With DFT-HSE06, we obtain for Pd2Pt2CoNi (space group P2_1/m) (2/2 superlattice) a calculated band gap of 0.00 eV.

Calculations on Y2ZrN3 (space group P-3m1) with HSE12s yield a calculated band gap of 0.00 eV.

Calculations on anosovite-type Ta3N5 with DFT-PBEsol yield a calculated band gap of 1.12 eV.

Calculations on ScMgNiRh (space group F-43m) with DFT-r2SCAN yield a calculated band gap of 0.00 eV.

With DFT-r2SCAN, we obtain for YScZnAl (space group F-43m) a calculated band gap of 0.00 eV.

Calculations on Ba2AuSi (space group Cmcm) with DFT-r2SCAN yield a calculated band gap of 0.00 eV.

Calculations on MgPbSe2 (space group P-3m1) with DFT-HSE06 yield a calculated band gap of 1.08 eV.

With DFT-HSE06, we obtain for Cs2Hg2Te3 (space group C2/m) (+4.5% shear strain between [100] and [010]) a calculated band gap of 0.88 eV.

Calculations on Fe2VSe4 (space group C2/m) with DFT-HSE06 yield a calculated band gap of 0.19 eV.

With DFT-HSE06, we obtain for TaRhPb (space group F-43m) (in the unit cell of TaRhSn) a calculated band gap of 1.59 eV.

Calculations on Ni5CuGa2 (space group Pbam) with DFT-r2SCAN yield a calculated band gap of 0.00 eV.

With HISS, we obtain for Ti3PO2 (space group P-3m1) a calculated band gap of 0.00 eV.

Calculations on Cs2MnF2Cl4 (space group I4/mmm) with DD-r²SCANH yield a calculated band gap of 3.43 eV.

With DFT-HSE06, we obtain for AlSiP (space group R3m) a calculated band gap of 1.79 eV.

Calculations on Gd2UO6 (space group Immm) with DFT-HSE06 yield a calculated band gap of 3.04 eV.

With GW (G₀W₀@r²SCAN), we obtain for PdSeO4 (space group C2/c) a calculated band gap of 3.48 eV.

With HISS, we obtain for TaN (space group P-62m) (at 8 GPa) a calculated band gap of 0.00 eV. Experimentally, TaN (ε, hexagonal, P-62m) at ambient pressure has a band gap of 0 eV (a metal, no gap).

With revTPSS, we obtain for ScW5 (space group Cmmm) a calculated band gap of 0.00 eV.

With r²SCAN0, we obtain for CuGeF4 (space group C2/c) (under 3 GPa) a calculated band gap of 4.63 eV.

Calculations on Cu3Au4Al2 (space group C2/m) with DFT-r2SCAN yield a calculated band gap of 0.00 eV.

Calculations on YCuSTe (space group P21/c) (+2.25% shear strain between [010] and [100]) with DFT-HSE06 yield a calculated band gap of 1.18 eV.

Calculations on Nb3AsP2 (space group P-6m2) with DFT-HSE06 yield a calculated band gap of 0.00 eV.

Calculations on Tl2Cu2ZrTe4 (space group C222) with DFT-HSE06 yield a calculated band gap of 1.29 eV.

Calculations on B5P2AsBi2 (space group C2) (under 5 GPa) with DFT-PBEsol yield a calculated band gap of 0.79 eV.

Calculations on Tl2Te (space group P-3m1) with HSE06+D3 yield a calculated band gap of 0.10 eV.

With DFT-HSE06, we obtain for Na4CdSi2Se6 (space group C2) a calculated band gap of 3.19 eV.

Calculations on SmNbB4 (space group Cmmm) with DFT-r2SCAN (remark: 4f levels left out) yield a calculated band gap of 0.00 eV.

With HISS, we obtain for BaVF6 (space group R-3m) a calculated band gap of 4.72 eV.

Calculations on BaSc2Bi2S (space group P4/mmm) with r²SCAN+rVV10 yield a calculated band gap of 0.00 eV.

Calculations on Sc2Re (space group I4/mcm) with DFT-r2SCAN yield a calculated band gap of 0.00 eV.

With DFT-HSE06, we obtain for BiMnO3 (space group C2/c) a calculated band gap of 0.38 eV. When it is measured, the band gap is 0.9 eV (monoclinic distorted perovskite, powder, soft X-ray emission and absorption).

With TPSS, we obtain for SrHgF4 (space group P4/mmm) (1 + 1 superlattice) a calculated band gap of 2.61 eV.